r2SCAN shifted to the HSE06 gap predicts that rhombohedral BaRhB2O6 (space group R-3, No. 148) has a calculated onset above band gap of 0.12 eV, an onset of direct absorption at 10 per μm of 2.63 eV, a direct absorption at 589 nm of 6.3 per μm and an efficiency of an ideal solar cell 0.5 μm thick by direct absorption of 25.5 %.

r2SCAN+rVV10 predicts that orthorhombic Ba2SbSe3 (space group Immm, No. 71) has a states at the Fermi level of 0.17 per eV per atom.

r2SCAN+rVV10 predicts that monoclinic C12H14I2N2Zn (space group C2/c, No. 15) has a volume of 12 Å³ per atom.

r2SCAN gives monoclinic Mo7K16O29 (space group Pm, No. 6) a shear modulus of 7 GPa and a Young's modulus of 19 GPa.

PBEsol predicts that rhombohedral potassium metaniobate (+0.5% (10-10) biaxial strain) has a volume of 13 Å³ per atom. In the lab, unstrained KNbO3 (P4mm) shows a volume of 12.98 Å³/atom (diffraction).

r2SCAN gives trigonal IrRu2O6 (space group P-3m1, No. 164) (+1.6% (0001) biaxial strain) (remark: doubtful) an energy relative to the unstrained cell of 7.471 meV/atom.

r2SCAN predicts that monoclinic Nb2TiZnPb4O12 (space group Pm, No. 6) has a mean Bader basin volume (Pb) of 20.4 Å³, a mean Bader basin volume (Zn) of 8.9 Å³, a mean Bader basin volume (Ti) of 7.2 Å³, a mean Bader basin volume (Nb) of 9.4 Å³ and a mean Bader basin volume (O) of 12.9 Å³.

vdW-DF2 gives trigonal TlGeSbBr6 (space group P312, No. 149) (remark: doubtful: it relaxed to a cell whose proportions differ from the given one's by over 8%; without LO-TO splitting) a top optical phonon of 166 cm⁻¹.